* LiVF₃ [R3̄, #148], transition: Néel: r2SCAN+U fit to orders, mean field mean-field T_N from exchange constants fitted to magnetic orderings 442 K
* monoclinic CsSnCl₃: HSE06 calculated lowest direct bandgap 3.61 eV; vs experiment: optical gap 3.33 eV (at room temperature, by UV-visible absorption spectroscopy, on a powder)
* K2Li2Be3F10 [Fdd2]: r2SCAN+rVV10 wavenumber of the lowest optical phonon at the Γ point 68 cm-1
* RbSnCl₃ [P2₁/m, #11]: HSE06 calculated lowest direct bandgap 3.85 eV